Calculated properties

When PrB2O4Cl (P-1) is calculated with r²SCAN, the static permittivity is 9.3.

When ScAlN2 (I41/amd) is calculated with GGA-PBEsol (remark: doubtful), the static permittivity is 73.1.

We ran PBEsol+U on YCu2O4 (C2/c) and found that its static permittivity is 15.0.

When KLaTe2 (R-3m) is calculated with r²SCAN and r²SCAN+rVV10, the static permittivity is 11.6.

We ran HSEsol on Cs5Te3 (I4/m) and found that its static permittivity is 9.3.

When Cs3K2AuSb2 (R-3m) is calculated with r²SCAN+D4, the static permittivity is 11.7.

We ran r²SCAN+U and HSE06 on SrMn2F6 (P-31m) and found that its static permittivity is 7.4.

We ran r²SCAN on Y2ScInS6 (R3) and found that its static permittivity is 18.4.

We ran r²SCAN on TaFeRuGa (F-43m) and found that its static permittivity is 55.3.

We ran GGA-PBEsol on sodium peroxide (P6_3/mmc) (at 4.5 GPa) and found that its static permittivity is 6.0.

We ran r²SCAN+U and HSE06 on double perovskite Ca2CoTeO6 and found that its static permittivity is 13.2.

When Rb2Si2S5 (C2/c) is calculated with r²SCAN and r²SCAN+rVV10, the static permittivity is 6.3.

We ran r²SCAN and r²SCAN+rVV10 on MgCdSe2 (R3m) and found that its static permittivity is 8.0.

When Sr5Ru4O15 (P-3c1) is calculated with r²SCAN and HSE06, the static permittivity is 24.1.

When Sr4GeP4 (P4_2/nmc) is calculated with r²SCAN and r²SCAN+rVV10, the static permittivity is 15.7.

We ran GGA-PBEsol on K2SCl6 (Fm-3m) and found that its static permittivity is 10.1.

We ran r²SCAN on LiMgVO4 (Cmcm) and found that its static permittivity is 8.9. In experiments on it, the static permittivity is 9.1 (microwave dielectric measurement).

When Ba5HfN4F2 (Amm2) is calculated with r²SCAN, the static permittivity is 15.2.

When tristrontium aluminate (P2_1) is calculated with HSE, the static permittivity is 12.2.

We ran GGA-PBEsol on NaLiMg2B2N4 (C222) and found that its static permittivity is 5.5.

We ran r²SCAN on zinc telluride (F-43m) (+0.8% uniaxial deformation along [111]) and found that its static permittivity is 10.6. Experiment gives unstrained ZnTe (zincblende, F-43m) a static permittivity of 10.4.

When ZnCrP2O7 (P-1) is calculated with r²SCAN+U and HSE06, the static permittivity is 9.0.

We ran r²SCAN on RbK2I3 (P-3m1) and found that its static permittivity is 5.0.

When Tl2ZrF6 (P-3m1) (at 2.5 GPa) is calculated with GGA-PBEsol, the static permittivity is 21.8.